Simulation summary

According to DFT-HSE06, Bi2Te3 (P-3m1) has a calculated band gap of 1.02 eV. When Bi2Te3 (R-3m) is measured, the band gap is 0.21 eV.
According to r²SCAN+rVV10, acetonitrile (C2H3N) (#36) has a vibrational free energy (50 K) of 212 meV/atom, a vibrational free energy (100 K) of 211 meV/atom, a vibrational free energy (200 K) of 203 meV/atom, a vibrational free energy (298 K) of 191 meV/atom, a vibrational free energy (600 K) of 133 meV/atom and a vibrational free energy (1000 K) of 19 meV/atom.
According to DFT-r2SCAN, La2CoRhSi4 (#38) has a resistivity times mean free path along worst axis of 29.2 ×10⁻¹⁶ Ω m².
According to DFT-r2SCAN, ordered InTe0.5S2.5 (#1) has a refractive indices for light polarised (at θ = 70° from z and φ = 43° from x) of 2.205, a refractive indices for light polarised (at θ = 74° from z and φ = 139° from x) of 2.566 and a refractive indices for light polarised (at θ = 26° from z and φ = −95° from x) of 2.714.